compound & space group & system & functional & remark & result & experiment \\
\hline
film of W$_{3}$Co on amorphous ZrO$_{2}$ & - & - & r2SCAN & a learned potential made the glass & workfunction of the detached gate metal 4.355 eV; unrelaxed W$_{ad}$ 3.265 J/m² & - \\
GaMg$_{3}$Sc$_{4}$ & P4/mmm & - & r2SCAN & - & Curie–Weiss θ 46 K & - \\
In3PTe3 & Pmn21 & - & QSGW with the vertex & - & vertex-corrected QSGW band gap 0.86 eV; smallest direct gap in vertex-corrected quasiparticle self-consistent GW 0.86 eV & - \\
Al$_{2}$MgN$_{4}$Sn & Pc & - & r2SCAN & - & atomic volume 12.0 Å^3/atom & - \\
IO$_{4}$PbRe & Pmn2$_{1}$ & - & r2SCAN & - & electric field gradient (EFG) V$_{zz}$ at lead nuclei -8.41 ×10²¹ V/m²; Pb quadrupolar asymmetry parameter η$_{Q}$ 0.90; electric field gradient (EFG) V$_{zz}$ at rhenium nuclei 8.94 ×10²¹ V/m²; Re quadrupolar asymmetry parameter η$_{Q}$ 0.02; magnitude of e²qQ/h at the Re site 419 MHz; highest Re NQR frequency 126 MHz & - \\
Ag$_{4}$Ca$_{3}$Ga$_{2}$ & C2/m & - & r2SCAN & - & spectral width of the hyperbolic regime 0.00 eV; avg. Im ε$_{inter}$ for λ from 800 to 2500 nm 46 & - \\
ordered PbS$_{0.5}$Se$_{0.5}$ & I4$_{1}$/amd & under 1 GPa pressure & HSE06 & - & computed min. direct gap 0.727 eV & PbS0.5Se0.5 (alloy, Fm-3m) at ambient pressure: band gap = 0.33 eV (300 K) \\
Ba3Cu3Sc4O12 & I4/mcm & at 600 K & r2SCAN & - & κ$_{L}$ along a 1.4 W/mK; lattice contribution to the b-axis thermal conductivity 1.4 W/mK; κ$_{lat}$ (c axis) 1.8 W/mK & - \\
BaCl$_{6}$Cs$_{2}$Cu$_{2}$ & C2/m & - & r2SCAN+rVV10 shifted to the HSE06 gap & - & long-wavelength index of refraction 1.70; ε$_{∞}$ 2.88; RI at 589 nm 1.73; static electronic birefringence 0.029; optical birefringence at 589 nm 0.029; Abbe value 34 & - \\
BaLaO$_{6}$Ti$_{2}$ & P4/mmm & - & r2SCAN+U & - & unscreened Drude plasma frequency ħω_p 2.69 eV; lowest principal unscreened plasma frequency 2.62 eV; lowest plasmon excitation energy 1.21 eV; spectral width of the transmission window above the plasmon 2.95 eV; solar absorptivity of the opaque material 76 %; visible light transmittance of a 10 nm film 93 % & - \\
AsS$_{2}$Te$_{3}$Y$_{6}$ & C2/m & - & r2SCAN+rVV10 & - & nearest-neighbour Y–S distance 2.76 Å; nearest-neighbour Y–As distance 2.80 Å; nearest-neighbour Y–Te distance 3.10 Å & - \\
HfCo2Cu & P4/mmm & - & r2SCAN & - & atomic volume 12.8 Å^3/atom & - \\
BiSb3S6 & P21/m & (001) surface & r2SCAN+rVV10 & - & surface energy 0.27 J/m² & - \\
K2MgPd2O6 & C2/m & - & r2SCAN & - & atomic volume 13.5 Å^3/atom & - \\
Al$_{3}$Ti$_{4}$ & P6/mmm & - & r2SCAN & - & formation energy -0.40 eV/atom & - \\
B$_{18}$Hf$_{8}$Mn & R-3m & double counting: fixed, bands: r2scan, kelvin: 600 & r2SCAN+DMFT at 600 K with a fixed double counting & - & magnetic-ion contribution to the states at the poorer edge of the DMFT gap (0 if there is no gap or a wide band sets it) 0.00 % & - \\
GeHf$_{4}$Pb & I422 & - & MACE-MPA-0 (machine-learned potential) & - & lowest optical phonon frequency at Γ (imaginary shown as negative) 48.07 cm^-1 & - \\
Au$_{2}$BaBiSb & P2$_{1}$/m & - & r2SCAN+rVV10 & - & Ba 5d contribution to N(E$_{F}$) in states per eV per Ba atom 0.22; Au 5d contribution to N(E$_{F}$) in states per eV per Au atom 0.12; Bi 6s contribution to N(E$_{F}$) in states per eV per Bi atom 0.017; Bi 6p contribution to N(E$_{F}$) in states per eV per Bi atom 0.46; Sb 5s contribution to N(E$_{F}$) in states per eV per Sb atom 0.052; Sb 5p contribution to N(E$_{F}$) in states per eV per Sb atom 0.53 & - \\
BaO$_{6}$PbRuSr & F-43m & - & PBEsol+DMFT & not the ground state & maximum PM-phase persistent d-shell moment 2.619 μB; largest instantaneous d-shell magnetic moment 2.898 μB & - \\
C–H glass (81 at.% C and 19 at.% H, mass density 3.125 g cm⁻³) & - & - & r2SCAN+rVV10 & a learned potential made the glass; the glass is under strong stress & Cahill-Pohl lower limit to the thermal conductivity at room temperature 1.9 W/mK; κ$_{min}$ (Cahill-Pohl, high-T limit) 6.6 W/mK; compressional wave velocity 16.2 km/s; shear wave speed 9.91 km/s & - \\
IrMnTaZn & I-4m2 & - & r2SCAN & - & product of resistivity and electron mean free path along the least favourable axis 329 ×10⁻¹⁶ Ω m² & - \\
CuIn(10-10) surface & P6/mmm & terminated by In over 2 Cu & r2SCAN & - & workfunction 4.07 eV & - \\
HgSnPo & P4/nmm & - & r2SCAN+rVV10 & - & ratio of absorption cross-section to particle volume for a small sphere suspended in water at wavelengths of 400 to 700 nm 9.9 μm²/μm³; ratio of absorption cross-section to particle volume for a small sphere suspended in water at wavelengths of 700 to 1350 nm 1.8 μm²/μm³ & - \\
O$_{8}$Si$_{3}$Ti & P2/m & - & r2SCAN & - & mass density 4.265 g/cm3; average distance from each atom to its closest neighbor 1.796 Å; lattice constant a 4.285 Å; cell parameter along the b axis 2.732 Å; c-axis lattice parameter 8.651 Å; cell angle beta (conventional cell) 90.11 degrees & - \\
dhcp cobalt & P6$_{3}$/mmc & ferromagnetic & r2SCAN & - & magnetization M 1.75 μ_B/atom & Co (phase not stated): saturation moment per atom = 1.72 μB (saturation, low temperature) \\
chalcopyrite BeP$_{2}$Sn & - & p-type carriers & r2SCAN+SOC & - & maximum PF/τ at room temperature with a Seebeck coefficient of at least 100 μV/K in magnitude 11 ×10¹⁰ W/(m K² s) & - \\
inverse spinel magnesium indium oxide & Imma & - & r2SCAN shifted to the HSE06 gap & - & direct absorption onset at α = 1 μm⁻¹ 3.24 eV; computed blueshift of the absorption onset from the bandgap 0.27 eV; direct absorption onset at α = 10 μm⁻¹ 3.93 eV; absorption coefficient at 589 nm from direct transitions 0.00 per μm; photovoltaic efficiency limit of a 0.5 μm film from direct optical transitions 2.4 % & - \\
calcium squarate (CaC$_{4}$O$_{4}$) & I4$_{1}$/amd & p-type carriers & HSE06+SOC & The holes are so heavy that they may hop rather than move in bands, which the calculation assumes & highest power factor normalised by the relaxation time at room temperature 18 ×10¹⁰ W/(m K² s); highest power factor normalised by the relaxation time at 600 K 17 ×10¹⁰ W/(m K² s); highest power factor normalised by the relaxation time at 900 K 14 ×10¹⁰ W/(m K² s) & - \\
ordered Cs$_{0.5}$K$_{0.5}$H$_{2}$ & P1 & - & HSE06 & - & computed band-gap energy 3.74 eV & - \\
Cu$_{4}$Ge$_{3}$SiSr$_{2}$ & P-4m2 & - & r2SCAN & - & electric field gradient (EFG) V$_{zz}$ at strontium nuclei 1.95 ×10²¹ V/m²; Sr quadrupolar asymmetry parameter η$_{Q}$ 0.17; magnitude of e²qQ/h at the Sr site 14.4 MHz; highest Sr NQR frequency 2.39 MHz; electric field gradient (EFG) V$_{zz}$ at silicon nuclei -4.41 ×10²¹ V/m²; Si quadrupolar asymmetry parameter η$_{Q}$ 0.00 & - \\
scandium niobate (ScNbO$_{4}$) & P-4m2 & - & RPA@r2SCAN & - & formation energy -3.15 eV/atom & - \\
Ta(110) [Im-3m] on top of ZnGeAs$_{2}$(110) [I-42d] & - & - & r2SCAN+rVV10 with HSE06 band edges & this method failed a lab check: a barrier's change between two metals on one substrate & Φ$_{Bn}$ 0.51 eV; Φ$_{Bp}$ 0.52 eV & - \\